Computed values

[r2SCAN+rVV10] 2H-molybdenum ditelluride, at 300 K: κ_lat (a axis) = 26 W/m-K, κ_L,b = 26 W/m-K, c-axis phonon thermal conductivity k_ph = 2.4 W/m-K; vs expt.: thermal conductivity = 19 W/(m K) (single crystal, in the basal plane, 300 K, beam-offset TDTR), thermal conductivity = 2.5 W/(m K) (single crystal, along c, 300 K, TDTR)